sinoite (disilicon dinitride oxide), P-B pair (P_Si–B_Si) by r²SCAN (remark: some electrons of B_Si–P_Si(-4) may be the host's own; B_Si–P_Si(-4) may not be converged; the host may rearrange around B_Si–P_Si(-4)) -> metastable (4−/3−) thermodynamic transition level above the valence band edge 5.84 eV
Fe₄OF₇ (space group P2₁) by HSE -> magnitude of the largest Fe magnetic moment within atomic spheres 3.85 μB, magnitude of the largest O magnetic moment within atomic spheres 0.20 μB
YIn₃Se₆ (yttrium indium selenide) (space group R3) by r²SCAN -> compression modulus 65 GPa
rock-salt tantalum carbide, under biaxial strain of -0.5% in the (110) plane by AM05 -> atomic volume 10.8 A^3/atom [lab value: unstrained TaC (Fm-3m): volume = 11.04 Å³/atom (diffraction)]
Na₂GePoO₆ (space group P3̄1c) by r²SCAN -> formation energy per atom -1.48 eV atom⁻¹
Ca2Pd5Zn12 (space group R-3m) by r²SCAN -> mean Bader effective charge QB of Ca 1.41 e, mean Bader effective charge QB of Pd -0.60 e, mean Bader effective charge QB of Zn 0.01 e
C6H13Cl2Fe2NO11 (space group Cc) by r²SCAN+U+rVV10 -> n-type DOS effective mass 20 m₀, conduction band effective density of states Nc at 300 K 2.3e+21 per cm³, splitting between the lowest CB and the next like-spin CB 0.00 eV, energy offset to the CBM of the other spin channel 0.05 eV, hole effective mass 16 m₀, mdh* 7.0 m₀
LaCuMgSe₃ (lanthanum copper magnesium selenide) (space group P2₁/m) by HSE06 + SOC -> intrinsic electrical conductivity divided by the relaxation time at 900 K 0.00060 ×10¹⁸ per Ω m s
zinc oxide, H-Sn pair (Hᵢ–Sn_Zn) by HSE -> pair binding energy for Sn_Zn⁺ + Hᵢ⁺ + e⁻ ⇌ (Sn_Zn-Hᵢ)⁺ (isolated defects minus complex) 0.91 eV
sulfur (space group C2) by r²SCAN+rVV10 -> avg. Bader vol. (S) 25.1 Å³
Sc4PtGa12 (space group Im-3m) by r²SCAN -> elastic shear modulus 55.7 GPa, Young's modulus 140 GPa, ν 0.26, mass density 6.95 g/cc, bulk modulus under hydrostatic loading 97.3 GPa, universal anisotropic index 0.01
GaZr₆N₃ (gallium zirconium nitride) (space group P2₁/m), (201̄) facet by r²SCAN -> work function 4.04 eV
intermetallic MgTiPdIn (space group P4mm) by r²SCAN -> plasma frequency 4.38 eV, √⟨v_F²⟩ 4.82 ×10⁵ m/s, ρλ 13.6 ×10⁻¹⁶ Ω m², min. plasma freq. 3.97 eV, maximum Drude plasma frequency 4.58 eV, resistivity scaling figure of merit ρλ for the best axis 12.1 ×10⁻¹⁶ Ω m²
intermetallic Sc₃Cu₂Ga₉ (space group Immm) by r²SCAN -> ⟨ε2^inter⟩ (800–2500 nm) 41
ZnGe0.5Si0.5P2 (space group I-42d), random alloy by r²SCAN -> formation energy per atom -0.35 eV atom⁻¹
intermetallic LaMg₄Rh(100) surface (space group Pmma), terminated by Mg over Mg and LaMgRh by r²SCAN -> work function 3.22 eV
Rh2AlSi (space group Cmcm) by r²SCAN -> EFG Vzz (Si) -4.43 ×10²¹ V/m², electric field gradient asymmetry η at the silicon nucleus 0.52
VWO₄ (vanadium tungsten oxide) (space group Cmmm) by r²SCAN -> Js 0.40 T, degree of spin polarisation at the Fermi energy 70 %
SrCoRhO₆ (strontium cobalt rhodium oxide) (space group P1) by r²SCAN+U -> stiffness matrix element C44 43.5 GPa, stiffness matrix element C55 42.0 GPa, stiffness matrix element C66 57.8 GPa, stiffness matrix element C14 -0.3 GPa, stiffness matrix element C15 19.2 GPa, stiffness matrix element C16 7.3 GPa
Pt₅InSb (platinum indium antimonide) (space group P4/mmm) by r²SCAN -> per-atom electron population of the occupied Pt(5d) states 9.1, EF-referenced center of mass of the occupied Pt 5d partial DOS -3.33 eV, per-atom electron population of the occupied In(5s) states 1.1, EF-referenced center of mass of the occupied In 5s partial DOS -6.86 eV, per-atom electron population of the occupied In(5p) states 2.1, EF-referenced center of mass of the occupied In 5p partial DOS -4.87 eV
(NH₄)₂Cu₂P₆O₁₈·8H₂O (space group P1̄) by r²SCAN+U+rVV10 -> EFG Vzz (N) 0.54 ×10²¹ V/m², electric field gradient asymmetry η at the nitrogen nucleus 0.86, N quadrupolar coupling magnitude 0.267 MHz, highest N NQR frequency 0.258 MHz
In6P3As2Sb (space group P1), Ge substituting for As, 1 in 6 by HSE -> theoretical max. energy gap near EF 0.488 eV, theoretical HOMO-LUMO gap 0.000 eV
α-vanadyl sulfate, start: r²SCAN by spin-polarised G0W0@r²SCAN (with PBEsol+U's spin-orbit coupling added) -> G0W0 quasiparticle band gap including spin-orbit coupling (r2SCAN starting point) 3.71 eV, conduction band edge spin splitting (r2SCAN+G0W0 with SOC) 0.61 eV, E(lowest empty d) − E_CBM (G₀W₀/r²SCAN + SOC) 0.00 eV
In3Al2P3As2 (space group Imm2) by N12 -> theoretical direct band gap 1.009 eV
ordered Sr₀.₅Ca₀.₅BiO₃ (space group R3), under biaxial strain of -2.25% in the (101̄0) plane, other dimensions fixed by r²SCAN -> average nearest-neighbor distance 2.160 angstrom, minimum first-shell coordination distance d_min of Sr 2.448 angstrom, first-shell Sr bond distance (max.) 2.755 angstrom
GeC₂N₄ (space group Pn3̄m), constrained to the SiC₂N₄ lattice by r²SCAN (remark: without LO-TO splitting) -> top zone-centre optical mode 2659 1/cm
PdTe₅ (palladium telluride) (space group P3̄m1) by r²SCAN -> magnetization M 0.00 Bohr magnetons per atom
RbMgCoCl5 (space group C2/c) by HSE -> magnitude of the largest Co magnetic moment within atomic spheres 2.61 μB
K2PbHgCl6 (space group R3) by LAK -> atomic volume 31.1 A^3/atom
TiCoSi (titanium cobalt silicide) (space group P2₁/m) by r²SCAN -> plasma frequency 1.70 eV, √⟨v_F²⟩ 1.96 ×10⁵ m/s, ρλ 36.3 ×10⁻¹⁶ Ω m², min. plasma freq. 1.02 eV, maximum Drude plasma frequency 2.53 eV, resistivity scaling figure of merit ρλ for the best axis 17.7 ×10⁻¹⁶ Ω m²
Cd₂P₃I (space group C2/c), p-type conduction by r²SCAN + SOC -> thermopower at 600 K for a doping level of 1e+18 cm⁻³ 642 μV/K, thermopower at 600 K for a doping level of 1e+19 cm⁻³ 445 μV/K, thermopower at 600 K for a doping level of 1e+20 cm⁻³ 258 μV/K, thermopower at 600 K for a doping level of 1e+21 cm⁻³ 111 μV/K
Rb₂GeTeO₆ (space group R3) by r²SCAN + SOC -> SOC-induced valence-band spin splitting 2 meV, CB spin splitting 0.00 meV